First-principles data

r2SCAN+rVV10 run on rhombohedral ordered CaGeI0.5Cl2.5 in R-3m, No. 166 finished: volume = 28.8 Å³/atom
r2SCAN+rVV10 run on tetragonal GeReF8 in P4/mmm, No. 123 finished: density = 5.83 g/cm³, cohesive energy = 4.25 eV/atom
DFT (r2SCAN) run on monoclinic SnLi2F4 in C2/m, No. 12 finished: formation energy = -2.77 eV/atom
DFT (r2SCAN) run on HgZn3 in Pnma finished: density = 9.39 g/cm³, energy above competing phases = 76 meV/atom, cohesive energy = 1.13 eV/atom, states at Fermi level = 0.21 per eV per atom
DFT (r2SCAN) run on rhombohedral Tl2Se (dithallium selenide) in R-3m, No. 166 finished: magnetic moment = 0.00 μB/atom
DFT-PBEsol run on hexagonal ordered Si0.5Sn0.5 in P-6m2, No. 187, (0001) biaxial strain, ε = +1.5% finished: theoretical band gap = 0.00 eV
r2SCAN+rVV10 run on monoclinic Y2C2BrF in C2/m, No. 12 finished: magnetic moment = 0.00 μB/atom
DFT-PBEsol run on CdTe in P63/mmc finished: volume = 27.4 Å³/atom [experimental value: CdTe (F-43m): volume 34.01 Å³/atom (diffraction)]